| crystal | space group | system | theory | remark | net moment [μB per atom] | experimental value |
|---|---|---|---|---|---|---|
| Mn2AlGa | P4/mmm | on the lattice of Mn2CuGa | LDA | - | 1.01 | - |
| Li3Mn3CrO8 | C2/m, No. 12 | - | r2SCAN+U | - | 0.00 | - |
| Fe25Si9 | P-3 | - | r²SCAN | - | 1.68 | - |
| MgCr3O9 | Cc, No. 9 | - | r2SCAN+U | - | 0.00 | - |
| ordered HgGa2Ge0.5Si0.5P4 | Pm, No. 6 | - | HSE | - | 0.00 | - |
| SiS2 | P-4m2 | - | r2SCAN+rVV10 | - | 0.00 | - |
| PdAuPbP2 | Cmcm | - | r²SCAN | - | 0.00 | - |
| Cd2AsI | Pmma, No. 51 | - | HSE06+D3 | - | 0.00 | - |
| Li2AgPbCl6 | C2/c, No. 15 | - | r2SCAN+rVV10 | - | 0.00 | - |
| KInSe2 | I-42d, No. 122 | - | r²SCAN | - | 0.00 | - |
| IrF4 | P212121, No. 19 | - | r²SCAN | - | 0.20 | - |
| HfZnAl2 | P4/mmm, No. 123 | - | GGA-PBEsol | - | 0.00 | - |
| NdPd2Pb2 | I4/mmm, No. 139 | - | PBEsol+SOC | not the ground state | 0.73 | - |
| Cr2Cu2SbS6 | C2/m, No. 12 | spins 120° spiral | HSE | - | 0.00 | - |
| Zr2Fe2Sn | P4/mbm, No. 127 | - | GGA-PBEsol | the magnetic order is undecided | 0.54 | - |
| AgInCr4Se8 | F-43m | - | r²SCAN | - | 0.86 | - |
| MoFe2Al | Fm-3m, No. 225 | - | MS2 | not the ground state | 0.23 | - |
| Ca4PuH10 | R-3m, No. 166 | - | r²SCAN | - | 0.40 | - |
| UAsTe | P4/nmm, No. 129 | +3% biaxial strain in the (001) plane | HSE | - | 0.72 | unstrained UAsTe (I4/mmm): saturation moment per atom = 0.43 μB (magnetization) |
| Ba4NiFe3O12 | R-3m | - | r2SCAN+U | - | 0.60 | - |
| rock salt GdN | - | - | revPBE | - | 3.50 | saturation moment per atom = 3.3 μB (0 K) |
| monoclinic Y2MoO6 | - | - | r2SCAN0 | - | 0.00 | - |
| EuS | Pm-3m | - | r²SCAN | - | 3.50 | EuS (Fm-3m): saturation moment per atom = 3.45 μB (extrapolated to 0 K) |
| UCu2Si2 | P4/nmm | +3% biaxial strain in the (100) plane | PBEsol+SOC | - | 0.38 | unstrained UCu2Si2 (I4/mmm): saturation moment per atom = 0.31 μB (single crystal, 4.2 K, magnetisation) |
| ScZr3Ti2 | P-62m, No. 189 | - | r²SCAN | - | 0.00 | - |
| Cs3Ag2PuBr9 | P-3m1 | - | r2SCAN+U | - | 0.27 | - |
| CoCl2 | P-3m1, No. 164 | - | r2SCAN+SOC | - | 1.00 | - |
| Sr2MgRuO6 | R-3 | - | r²SCAN | - | 0.20 | - |
| orthorhombic LaCrO3 | - | - | r2SCAN+U | - | 0.00 | - |
| Pt3AlSi5 | Imm2, No. 44 | - | r²SCAN | - | 0.00 | - |
| GdCuSi | P63/mmc, No. 194 | - | r²SCAN | the magnetic order is undecided | 2.38 | GdCuSi (AlB2 type, P6/mmm): saturation moment per atom = 2.3 μB |
| Sr2FeIr2 | Immm, No. 71 | - | r²SCAN | - | 0.07 | - |